Computed values

La$_2$Mg$_4$IrPd (Amm2) was studied in r2SCAN, where its atomic volume equals 23 Å3/atom.
In experiments on Bi2S3 (Pnma), the volume is 25.11 Å³/atom (diffraction). Within r²SCAN+rVV10, Bi$_2$S$_3$ (bismuth sulphide) (R$\bar{3}$m) is found to have an atomic volume of 26 Å3/atom.
In$_2$SiSe$_5$ (P$\bar{3}$m1) was studied in r²SCAN+rVV10, where its atomic volume equals 24 Å3/atom.
Ba$_2$SrMg (P4/mmm) was studied in r2SCAN, where its atomic volume equals 53 Å3/atom.
Within PET-OMat-S (machine-learned potential), CoRu$_2$PtNi$_3$ (Imm2) is found to have an atomic volume of 12 Å3/atom.
SrMg2Mo3O12 (R-3c) was studied in r2SCAN, where its atomic volume equals 17 Å3/atom.
Within r2SCAN, Ba2Ag3AlSn4 (P-4m2) is found to have an atomic volume of 27 Å3/atom.
Within r2SCAN, Ba$_2$MnPt$_3$Sn$_4$ (P$\bar{4}$m2) is found to have an atomic volume of 25 Å3/atom.
BaSrSnS$_4$ (Ama2) was studied in PBEsol, where its atomic volume equals 28 Å3/atom.
As measured, unstrained MoS2 (R3m) has a volume of 17.68 Å³/atom (diffraction). 3R-MoS2 (R3m) (+1% uniaxial strain along [0001]) was studied in r²SCAN+rVV10, where its atomic volume equals 18 Å3/atom.
Within PET-OMat-S (machine-learned potential), Sc$_4$Sb$_2$AsTe (Cmmm) is found to have an atomic volume of 24 Å3/atom.
Within HSE06, Sr$_4$Si$_3$O$_{10}$ (I4/mmm) is found to have an atomic volume of 11 Å3/atom.